Rb2VCuS4 (Fddd, Z = 8, X-ray diffraction) by measurement -> conventional cell volume 1699 Å³, or 26.55 Å³ per atom
NaAl11O17 (P63/mmc, 58 atoms per cell, diffraction) by measurement -> conventional cell volume 606.2 Å³, or 10.45 Å³ per atom
NdNi2Sn2 (CeAl2Ga2 type, I4/mmm, Z = 2) by measurement -> conventional cell volume 196.9 Å³, or 19.69 Å³ per atom
Mn3AsH4O8 (Pnma, 64 atoms per cell, 293 K, diffraction) by measurement -> conventional cell volume 659.7 Å³, or 10.31 Å³ per atom
Be3Al2Si6O18 (P6/mcc, 58 atoms per cell) by measurement -> conventional cell volume 678.8 Å³, or 11.70 Å³ per atom
UBi (NaCl type, Fm-3m, 8 atoms per cell, x-ray diffraction) by measurement -> conventional cell volume 262.1 Å³, or 32.77 Å³ per atom
K2O (fluorite or antifluorite, Fm-3m, 12 atoms per cell) by measurement -> conventional cell volume 268.7 Å³, or 22.39 Å³ per atom
SiO2 (P42/mnm, Z = 2, single crystal, 297 K, single-crystal X-ray diffraction) by measurement -> conventional cell volume 46.51 Å³, or 7.75 Å³ per atom
GdB12 (Fm-3m, 52 atoms per cell) by measurement -> conventional cell volume 425.9 Å³, or 8.19 Å³ per atom
Ag3SbS3 (R3c, hexagonal axes, Z = 6, diffraction) by measurement -> conventional cell volume 918.7 Å³, or 21.87 Å³ per atom
NpBe13 (NaZn13 type, Fm-3c, Z = 8, polycrystal, X-ray diffraction) by measurement -> conventional cell volume 1078 Å³, or 9.63 Å³ per atom
YPO4 (xenotime, I41/amd, Z = 4) by measurement -> conventional cell volume 285.5 Å³, or 11.90 Å³ per atom